First-principles data

At the r2SCAN level, monoclinic GeN2OSi (space group Cm) shows a strongest Raman line of 251 cm-1, a strongest Raman line percent of area of 40, a strongest Raman line efficiency of 110 ×10⁻⁹ per cm per sr, a total Raman efficiency of 270 ×10⁻⁹ per cm per sr and a mean electronic permittivity of 3.51.
According to PBEsol, Ca2Pt5AuAl4 (space group Cmmm) (-0.75% uniaxial strain along [001]) has a volume of 18 Å³/atom.
According to HSE06, rhombohedral Hf2MgPt4Zn (space group R-3m) has a calculated band gap of 0.0 eV.
According to r2SCAN, orthorhombic RhSrZn2 (space group Cmcm) has a plasma frequency of 4.35 eV, a rms Fermi velocity of 5.79 ×10⁵ m/s, a resistivity times mean free path of 16.4 ×10⁻¹⁶ Ω m², a lowest plasma frequency of 2.71 eV, a highest plasma frequency of 5.38 eV and a resistivity times mean free path along best axis of 11.6 ×10⁻¹⁶ Ω m².
According to r²SCAN shifted to the HSE06 gap, rhombohedral La3O6Y (space group R-3) has a refractive index at long wavelengths of 1.93, an electronic permittivity of 3.72, a refractive index at 589 nm of 1.96, a birefringence at long wavelengths of 0.009, a birefringence at 589 nm of 0.010 and a Abbe number of 39.
According to r²SCAN+rVV10, the PdBi2/InSe monolayer contact has a unrelaxed work of separation of 0.323 J/m², a spacing of 3.33 Å, a work function of the contact of 3.827 eV and a change of vacuum level on adding the sheet of 0.385 eV.
According to r2SCAN, tetragonal In3La (space group I4/mmm) has a states at the Fermi level of 0.59 per eV per atom.
At the r²SCAN+U+rVV10 level, tetragonal Cl12MnRb4Sb (space group P4/mmm) shows an energy above hull of 0.0 meV/atom, a density of 3.18 g/cm³ and a formation energy with spin-orbit coupling of -1.636 eV/atom.
According to r2SCAN, orthorhombic CuIn3Sc2 (space group Pmm2) has a bulk modulus of 78 GPa.
At the LDA level, monoclinic Li2SbSe4Y (space group P2/m) (remark: doubtful) shows a mean electron mass of 0.34 m_e.
According to r²SCAN+D3(BJ), monoclinic ClGaS (space group P2_1/m) has a lowest optical phonon at the zone centre (negative if imaginary) of 71.43 cm⁻¹.
At the CAM-B3LYP level, As at the S position (next to 2 Ac, 1 La and 3 Rb) in monoclinic AcLaRb2S4 (space group P2/m) (1 of 16 replaced) shows a calculated gap between filled and empty levels of 4.043 eV, a net spin moment of the cell of 1 μB and a largest spin moment on one atom of 0.354 μB.
At the r2SCAN level, Ti7Cr6 (space group C2/m) shows a states at the Fermi level per eV per atom of its element (Ti 3d) of 0.85 and a states at the Fermi level per eV per atom of its element (Cr 3d) of 0.54.
According to r²SCAN+rVV10, Sr8BiSb5 (space group I-4) has a mean Bader charge (Sr) of 1.37 e, a mean Bader charge (Bi) of -1.71 e and a mean Bader charge (Sb) of -1.85 e.
At the r²SCAN+U level, the (110) surface of RbMnO2 (space group P-1) (ending in Rb over Rb and Rb) shows a moment within spheres of topmost atoms (Mn) of 3.24 μB.
According to HSE06, rhombohedral CdHg6Te7 (space group R3m) has a volume of 35 Å³/atom.
At the r2SCAN level, V2MnSi6 (space group C222) shows a shear modulus of 161 GPa, a Young's modulus of 373 GPa, a Poisson ratio of 0.16, a density of 4.96 g/cm³, a hydrostatic bulk modulus of 182 GPa and a universal anisotropy index of 0.03.
At the r²SCAN+rVV10 level, Nb2O5–GeO2 glass (80.2 mol% Nb2O5, 19.8 mol% GeO2) (remark: a learned potential made the glass) shows a mean coordination of the cations of 5.377, a mean bond length of 1.933 Å and a formation energy of -2.727 eV/atom.
At the r2SCAN level, orthorhombic InPd2Pt6 (space group Imm2) ((100) plane strained biaxially by +1.5%) shows a density of states within about 0.2 eV of the Fermi level of 0.960 states/eV per atom, an energy relative to the unstrained cell of 3.629 meV/atom and a mean in-plane stress, positive in tension of 2.327 GPa.
At the r2SCAN level, tetragonal Cs3F7Ni (space group P4/mbm) (remark: The zero-point shift is larger than 1.5 eV, far beyond any that we have tested, so it's doubtful; By 300 K the gap moves by over half of itself, which is too much for a theory of second order) shows a band gap's slope at 300 K (by vibrations at a fixed lattice) of -2.01 meV/K, a band gap's zero point shift (by vibrations at a fixed lattice) of -1547 meV and a band gap's shift at 300 K (by vibrations at a fixed lattice) of -2025 meV.
According to r2SCAN, orthorhombic AgCaPt (space group Imma) (remark: metallic, and in good metals electrons carry most of the heat) has a bulk over shear modulus of 2.50, a longitudinal sound speed of 4.04 km/s, a transverse sound speed of 2.07 km/s, a mean sound speed of 2.31 km/s, a Debye temperature of 254 K and a minimum lattice thermal conductivity of 0.62 W/(m K).
According to r²SCAN shifted to the HSE06 gap, monoclinic O3Sr2Zn (space group C2/c) has an onset of direct absorption at 1 per μm of 4.26 eV, a calculated onset above band gap of 0.10 eV, an onset of direct absorption at 10 per μm of 5.35 eV, a direct absorption at 589 nm of 0.00 per μm and an efficiency of an ideal solar cell 0.5 μm thick by direct absorption of 0.0 %.
According to r²SCAN+SOC, Ge3Si13 (space group P1) (remark: The undoped crystal's own electrons and holes change the coefficient by 10 μV/K or more up to 10¹⁹ per cm³ at 900 K, and the second set's often at heavier doping and lower temperature too. Those values hang on the gap, and on giving electrons and holes the same relaxation time. r2SCAN usually makes a gap too narrow. HSE06 gives these bands a gap of 1.06 eV) has a undoped conductivity over relaxation time (best conducting, 600 K) of 0.011 ×10¹⁸ per Ω m s, a undoped conductivity over relaxation time (best conducting, 900 K) of 0.21 ×10¹⁸ per Ω m s, a undoped conductivity over relaxation time (second, 600 K) of 0.010 ×10¹⁸ per Ω m s, a undoped conductivity over relaxation time (second, 900 K) of 0.20 ×10¹⁸ per Ω m s, a undoped conductivity over relaxation time (third, 600 K) of 0.0097 ×10¹⁸ per Ω m s and a undoped conductivity over relaxation time (third, 900 K) of 0.19 ×10¹⁸ per Ω m s.
According to r²SCAN+rVV10, triclinic BiS2Sc (space group P1) has a hole mass (along a) of 0.090 m_e, a hole mass (at 9° from [01−1]) of 1.9 m_e and a hole mass (at 7° from [011]) of 3.1 m_e.
According to r²SCAN+D3(BJ), tetragonal BaO (space group P4/nmm) has a volume of 20 Å³/atom.
At the r2SCAN level, tetragonal Mo2N2NbTi (space group P4mm) (spin-orbit: if heavy) shows a phonon-limited resistivity at 300 K along the best direction of 15.44 μΩ cm, a ratio of the highest to the lowest resistivity by direction of 2.38, a phonon-limited resistivity at 77 K by Ziman's formula in r2SCAN, with any correction for spin-orbit coupling of 1.96 μΩ cm, a rise of the phonon-limited resistivity with temperature at 300 K in r2SCAN, with any correction for spin-orbit coupling of 0.403 % per K, a Drude lifetime of the electrons at 300 K in r2SCAN, with any correction for spin-orbit coupling of 10.3 fs and a plasma energy in r2SCAN, with any correction for spin-orbit coupling of 4.98 eV.
According to HSE06, monoclinic GdINa2O6 (space group P2_1/c) has a calculated band gap of 4.6 eV.
At the r2SCAN level, cubic Ni3Sb4Y3 (space group I-43d) shows a nearest neighbours (Ni–Sb) of 2.60 Å and a nearest neighbours (Y–Ni) of 2.90 Å.
According to r2SCAN, rhombohedral AuLa3Pd2 (space group R-3c) has an interband ε2 (0.5 eV) of 58, an interband ε2 (0.75 eV) of 39, an interband ε2 (1 eV) of 33, an interband ε2 (1.25 eV) of 32, an interband ε2 (1.5 eV) of 24 and an interband ε2 (2 eV) of 14.
At the optB86b-vdW level, Li2Pd (space group R-3m) shows a volume of 15 Å³/atom. As measured, Li2Pd (P6/mmm) has a volume of 14.02 Å³/atom (diffraction).
According to r²SCAN+rVV10, rhombohedral ErK4Se8Tb3 (space group R-3m) has an energy above hull of 0.0 meV/atom and a density of 5.22 g/cm³.
According to r2SCAN, cubic Al3NZr3 (space group Fd-3m) has a plasma frequency of 2.42 eV, a rms Fermi velocity of 2.79 ×10⁵ m/s and a resistivity times mean free path of 25.6 ×10⁻¹⁶ Ω m².